We ran r2SCAN+rVV10 on AsBa2MgP (#36) and found that its volume is 31.2 Å³ per atom. We ran SCAN+rVV10 on WTiSi3C5 (P3m1) and found that its volume is 11.3 Å³ per atom. When hexagonal InNi2 (#194) is calculated with r2SCAN meta-GGA, the volume is 13.6 Å³ per atom. As measured, it has a volume of 13.56 Å³/atom (diffraction). We ran vdW-DF3-opt1 on Nb2Ag (I4/mmm) and found that its volume is 17.3 Å³ per atom. When double perovskite strontium aluminum tantalate is calculated with DFT-LDA, the volume is 11.4 Å³ per atom. We ran r2SCAN meta-GGA on B23C18N23 (#187) and found that its volume is 9.3 Å³ per atom. When Cs2F6Pb (#164) is calculated with DFT-LDA, the volume is 17.9 Å³ per atom. When AsBiO3 (#14) is calculated with HSE06+D3, the volume is 14.6 Å³ per atom. We ran r2SCAN meta-GGA on DyRu2Si2 (I4/mmm) and found that its volume is 16.5 Å³ per atom. Experiment gives DyRu2Si2 (I4/mmm) a volume of 16.04 Å³/atom (diffraction). We ran r2SCAN meta-GGA on InAm2NbO7 (Imma) and found that its volume is 13.5 Å³ per atom. When Mo2ZnC (R-3m) is calculated with r2SCAN meta-GGA, the volume is 13.3 Å³ per atom. When MoSn15Ge16Si31N (P1) is calculated with r2SCAN meta-GGA, the volume is 23.6 Å³ per atom. When NiV7 (#139) is calculated with HSE06 hybrid DFT, the volume is 12.6 Å³ per atom. We ran r2SCAN+rVV10 on Ca4Al6O12S (I-43m) and found that its volume is 15.9 Å³ per atom. We ran r2SCAN meta-GGA on Ge7Hf6Se7 (#139) and found that its volume is 19.4 Å³ per atom. When Cr2Mn2TaV7 (#107) is calculated with PET-OMat-S (machine-learned potential), the volume is 13.0 Å³ per atom. When Au3In2 (R-3m) is calculated with r2SCAN-L, the volume is 22.9 Å³ per atom. When orthorhombic PdTi martensite is calculated with DFT-LDA, the volume is 14.7 Å³ per atom. In experiments on PdTi (Pm-3m), the volume is 16.08 Å³/atom (diffraction). When AgAs2In3Se2 (#115) is calculated with HSEsol, the volume is 27.4 Å³ per atom. We ran r2SCAN+rVV10 on CdI2-type silicon disulfide and found that its volume is 18.3 Å³ per atom. Experimentally, SiS2 (I-42d) has a volume of 21.34 Å³/atom (diffraction). When Al2BaCu2Ga (#63) is calculated with r2SCAN meta-GGA, the volume is 18.9 Å³ per atom. When Au3NaTe4Ti (#215) is calculated with DFT (PBEsol), the volume is 29.4 Å³ per atom. We ran r2SCAN+rVV10 on PbTe4Y2 (#12) and found that its volume is 36.0 Å³ per atom. When Co4Fe3Ge2 (#164) is calculated with r2SCAN meta-GGA, the volume is 11.6 Å³ per atom. When Ga2InN2Sb (#44) is calculated with PET-OMat-S (machine-learned potential), the volume is 19.3 Å³ per atom. We ran PET-OMat-S+D3(BJ) (machine-learned potential) on Br5ILi2Te (#8) (-1% uniaxial strain along [100]) and found that its volume is 28.3 Å³ per atom. We ran r2SCAN meta-GGA on GaInN2 (#160) (at 16 GPa) and found that its volume is 12.4 Å³ per atom. When In2N5Sc3 (#166) is calculated with r2SCAN+rVV10, the volume is 11.8 Å³ per atom. When Ag2B2SeTe3 (C2) (+1.5% biaxial strain in the (001) plane) is calculated with DFT (PBEsol), the volume is 22.4 Å³ per atom. We ran r2SCAN meta-GGA on AuCs3Si4 (#59) and found that its volume is 35.5 Å³ per atom. When triclinic Al11Mn4 is calculated with r2SCAN meta-GGA, the volume is 14.2 Å³ per atom. As measured, it has a volume of 14.45 Å³/atom (diffraction). We ran DFT (PBEsol) on Al2MoRhRu2 (#99) and found that its volume is 13.5 Å³ per atom.